crystal & symmetry & case & measured & method & remark & result \\
\hline
KRbTeF6 & P3, trigonal & - & - & hybrid DFT (HSE06) & - & theoretical minimum direct band gap 6.37 eV; theoretical E_g (with SOC) 6.03 eV; theoretical minimum direct band gap with spin-orbit coupling 6.17 eV \\
Fe2NiAl & Immm & - & - & DFT (r2SCAN) & - & L* value 77; color coordinate a* 3; color parameter b* 4; CIELAB chroma 5 \\
ZrIn2CaO6 & R3, rhombohedral & - & - & DFT (r2SCAN) & - & splitting of the top two valence bands 0.00 eV \\
AlIrZrMg & F-43m, cubic & - & - & DFT (r2SCAN) & - & theoretical bandgap 1.15 eV \\
Ga2Mo3NbC2 & P3m1, trigonal & - & - & DFT (r2SCAN) & metallic, and in good metals electrons carry most of the heat & Pugh's ratio B/G 1.96; P-wave velocity V_P 6.31 km/s; speed of sound (transverse waves) 3.48 km/s; mean acoustic wave velocity 3.88 km/s; Debye temperature (Θ_D) 484 K; minimal lattice thermal conductivity (k_min) 1.3 W/m·K \\
Pd11Ni2Sb2(111) & C2/m, monoclinic & - & - & DFT (r2SCAN) & - & surface formation energy 1.52 J/m2 \\
(H3O)2SiF6·2H2O & P21/c & - & - & r2SCAN+rVV10 & - & effective mass of holes in the c direction 2.9 mₑ; hole effective mass along the b axis 7.5 mₑ \\
GaZn2AgSc4 & R-3m, rhombohedral & - & - & DFT (r2SCAN) & - & second-order elastic constant C11 162 GPa; second-order elastic constant C12 53.6 GPa; second-order elastic constant C13 39.0 GPa; second-order elastic constant C33 175 GPa; second-order elastic constant C44 39.6 GPa; second-order elastic constant C14 -21.3 GPa \\
RhLi3F6 & R-3, rhombohedral & - & - & DFT (r2SCAN) & - & electric field gradient (EFG) V_zz at lithium nuclei 0.096 ×10²¹ V/m²; quadrupole asymmetry parameter for lithium 0.64; magnitude of C_Q(Li) 0.093 MHz; highest Li NQR frequency 0.050 MHz \\
spinel CdIn2O4 & Fd-3m & holes & - & HSE06 + spin-orbit coupling & - & Seebeck coefficient S at T = 300 K and doping concentration 1e+18 cm⁻³ 845 μV K⁻¹; Seebeck coefficient S at T = 300 K and doping concentration 1e+19 cm⁻³ 647 μV K⁻¹; Seebeck coefficient S at T = 300 K and doping concentration 1e+20 cm⁻³ 448 μV K⁻¹; Seebeck coefficient S at T = 300 K and doping concentration 1e+21 cm⁻³ 247 μV K⁻¹ \\
Nb8SrO14 & Pbam, orthorhombic & evaluated at temperature T = 300 K & - & DFT (r2SCAN) & - & 100 × F_cubic/F_harmonic at classical thermal displacements 14; 100 × τ_4ph⁻¹/τ_total⁻¹ for heat-carrying modes 10; percentage of lattice thermal conductivity from wave-like tunnelling 15 \\
PtPdMnSc & F-43m, cubic & - & - & DFT (r2SCAN) & - & absolute local spin moment on Mn including SOC 4.22 μ_B; absolute local spin moment on Pt including SOC 0.19 μ_B; net spin moment with SOC 4.61 μB per formula unit \\
SnPbCa2O6 & P2_1/c, monoclinic & - & - & r2SCAN+rVV10 & - & CBM effective mass 0.47 mₑ \\
ScCa & P4/nmm, tetragonal & - & - & DFT (r2SCAN) & - & small-sphere absorption in water over the 400–700 nm range 43 μm²/μm³; small-sphere absorption in water over the 700–1350 nm range 5.7 μm²/μm³ \\
Fr6At2Br3 & C2/m, monoclinic & - & - & r2SCAN+rVV10 & - & average net Bader charge per Fr atom 0.75 e; average net Bader charge per At atom -0.82 e; average net Bader charge per Br atom -0.87 e \\
Ga4N2PAs & P3m1 & - & - & DFT (r2SCAN) & - & ΔH_f -0.25 eV per atom \\
Pb4Ge3Sn & Cmm2, orthorhombic & +1% biaxial strain parallel to (100) & - & DFT (PBEsol) & - & atomic volume 33.1 Å3/atom \\
TaPt & Pm-3m & - & - & AM05 & - & density of states N(E) averaged over approximately E_F ± 0.2 eV 1.368 states/eV per atom; Fermi velocity averaged over the Fermi surface 4.450 10⁵ m/s \\
NiMoP2 & P6_3/mmc, hexagonal & - & - & DFT (r2SCAN) & - & electric field gradient (EFG) V_zz at molybdenum nuclei -2.42 ×10²¹ V/m²; quadrupole asymmetry parameter for molybdenum 0.00; magnitude of C_Q(Mo) 1.29 MHz; highest Mo NQR frequency 0.386 MHz; electric field gradient (EFG) V_zz at nickel nuclei -2.01 ×10²¹ V/m²; quadrupole asymmetry parameter for nickel 0.00 \\
Ga2RuMgSc4 & R-3m, rhombohedral & Ru-99 Moessbauer spectrometry & - & DFT (r2SCAN) & - & δ(Ru) relative to metallic Ru 0.16 mm/s; quadrupolar coupling constant at the Ru nucleus 0.49 mm/s; electric field gradient (EFG) V_zz at ruthenium nuclei 6.37 ×10²¹ V/m²; quadrupole asymmetry parameter for ruthenium 0.00 \\
ZnCu2Au & Pmmm, orthorhombic & - & - & PET-MAD-S 1.6 (machine-learned potential) & - & bulk modulus B_0 124 GPa \\
Ba3SiI2 & Fddd, orthorhombic & - & - & r2SCAN+rVV10 & - & second-order elastic constant C11 37.7 GPa; second-order elastic constant C12 8.2 GPa; second-order elastic constant C13 21.6 GPa; second-order elastic constant C22 50.2 GPa; second-order elastic constant C23 7.4 GPa; second-order elastic constant C33 39.8 GPa \\
AlWNbTi & P4mm, tetragonal & - & - & DFT (r2SCAN) & - & density of states N(E) averaged over approximately E_F ± 0.2 eV 0.530 states/eV per atom; Fermi velocity averaged over the Fermi surface 2.757 10⁵ m/s; intraband plasma frequency ω_p (isotropic average) 2.706 eV; ω_p (basal plane) 2.872 eV; Drude plasma energy ħω_p along the c axis 2.340 eV; mean ρ_0 × λ over crystal directions 23.26 10⁻¹⁶ Ω m² \\
YMg(100) on a RuS2(100) substrate & - & - & - & r2SCAN+rVV10 & - & shortest nearest-neighbour distance across the interface 2.48 angstrom; interface dipole Δ -1.63 eV \\
CdSiPAs & I2_12_12_1, orthorhombic & - & - & DFT (PBEsol) & - & frequency of the lowest Γ-point optical mode (negative values denote imaginary frequencies) 52.52 cm⁻¹; average lattice thermal conductivity at 300 K 7.935 W/m·K; directionally averaged lattice thermal conductivity at 300 K without isotope scattering 8.072 W/m·K \\
β-tin & - & - & volume = 27.06 Å³/atom (298 K, diffraction) & hybrid DFT (HSE06) & - & atomic volume 27.3 Å3/atom \\
AlInMg & C2/m, monoclinic & - & - & DFT (r2SCAN) & - & DOS at the Fermi level 0.41 per eV per atom \\
HfSc2K2S6 & C2/m, monoclinic & - & - & DFT (r2SCAN) & - & a-axis hole effective mass 0.47 mₑ; hole effective mass along the b axis 0.47 mₑ; hole effective mass m_h* normal to the (001) plane 21 mₑ \\
La3CSb & P6_3/mmc, hexagonal & - & - & r2SCAN+rVV10 & - & average net Bader charge per La atom 1.24 e; average net Bader charge per C atom -1.86 e; average net Bader charge per Sb atom -1.85 e \\
Sn4Zn3BaO12 & Im-3, cubic & point defect Al_Sn & - & r2SCAN with HSE06 band edges & - & transition level ε(+3/+2) measured from the VBM 0.56 eV; transition level ε(+3/+2) measured down from the CBM 2.39 eV; transition level ε(0/-1) measured from the VBM 1.03 eV; transition level ε(0/-1) measured down from the CBM 1.92 eV \\
Al5ZnBa2 & Cmcm, orthorhombic & - & - & DFT (r2SCAN) & - & μ_0M_s 0.025 T; spin polarisation at the Fermi level 1 % \\
Ag2SiTe3 & Cc, monoclinic & - & - & r2SCAN+rVV10 & - & Pugh's ratio B/G 3.22; P-wave velocity V_P 3.04 km/s; speed of sound (transverse waves) 1.43 km/s; mean acoustic wave velocity 1.61 km/s; Debye temperature (Θ_D) 154 K; minimal lattice thermal conductivity (k_min) 0.34 W/m·K \\